Calculations on CeAg2Ge2 (cerium silver germanide) (I4/mmm) with DFT (r2SCAN) yield a net magnetic moment μ of 0.19 μB/atom. Experiment gives it a saturation moment per atom of 0.32 μB (in a saturating field, along a, 2 K, SQUID magnetisation at 70 kOe along [100]). Calculations on AgAlSi2As4 (I-4) with DFT (r2SCAN) yield a net magnetic moment μ of 0.00 μB/atom. Calculations on CaSn2Se4F2 (R-3m) with DFT (r2SCAN) yield a net magnetic moment μ of 0.00 μB/atom. With hybrid DFT (HSE06), we obtain for NaCuMnTeSe (P3m1) ((3+3) SL) a net magnetic moment μ of 1.00 μB/atom. With r²SCAN+U+rVV10, we obtain for CsKTi2Br8 (cesium potassium titanium bromide) (P-1) a net magnetic moment μ of 0.17 μB/atom. Calculations on CuSiO3 (Pbca) with r²SCAN+U+rVV10 yield a net magnetic moment μ of 0.00 μB/atom. With DFT (r2SCAN), we obtain for the Ni-Cu-Al compound Ni6CuAl (Fm-3m) a net magnetic moment μ of 0.36 μB/atom. Calculations on MgTi2N2 (magnesium titanium nitride) (P-3m1) with vdW-DF-cx yield a net magnetic moment μ of 0.00 μB/atom. Calculations on TiCu3 (Pm-3m) with PBEsol+SOC yield a net magnetic moment μ of 0.24 μB/atom. With r²SCAN+rVV10, we obtain for 2H-CdI2 a net magnetic moment μ of 0.00 μB/atom. Calculations on TaC (I4/mmm) with DFT (r2SCAN) yield a net magnetic moment μ of 0.00 μB/atom. Calculations on SnGe2O6 (Pbcn) with hybrid DFT (HSE06) yield a net magnetic moment μ of 0.00 μB/atom. With DFT (PBEsol), we obtain for Sc5InN5 (scandium indium nitride) (P4/mmm) a net magnetic moment μ of 0.00 μB/atom. With DFT (r2SCAN), we obtain for the Nb-Mo-Fe compound NbMoFe4 (F-43m) a net magnetic moment μ of 1.64 μB/atom. Calculations on LiMnVF6 (P42nm) with r²SCAN+U yield a net magnetic moment μ of 0.00 μB/atom. With DFT (r2SCAN), we obtain for Y4Ga2O (yttrium gallium oxide) (P21/m) (remark: the magnetic order is undecided) a net magnetic moment μ of 0.05 μB/atom. Calculations on the Fe-W-Al compound Fe2WAl (Fm-3m) with DFT (r2SCAN) yield a net magnetic moment μ of 0.00 μB/atom. With DFT (r2SCAN), we obtain for Ti4WCo3 (P4/mmm) a net magnetic moment μ of 0.27 μB/atom. With revTPSS, we obtain for B2 ZrIr a net magnetic moment μ of 0.00 μB/atom. Calculations on Na3SbCo2O6 (C2/m) (all spins aligned parallel) with DFT (PBEsol) yield a net magnetic moment μ of 0.50 μB/atom. With DFT (r2SCAN), we obtain for the Cu-Ga compound Cu13Ga2 (C2/m) a net magnetic moment μ of 0.00 μB/atom. Calculations on Ba8Ga2Ge (barium gallium germanide) (C2/m) with DFT (r2SCAN) yield a net magnetic moment μ of 0.17 μB/atom. With r²SCAN+U, we obtain for BaDy2NiO5 (barium dysprosium nickel oxide) (Pnma) (remark: 4f moments left out) a net magnetic moment μ of 0.00 μB/atom. Calculations on the Ti-Co-Al compound Ti2Co3Al (P4/mmm) with AM05 yield a net magnetic moment μ of 0.26 μB/atom.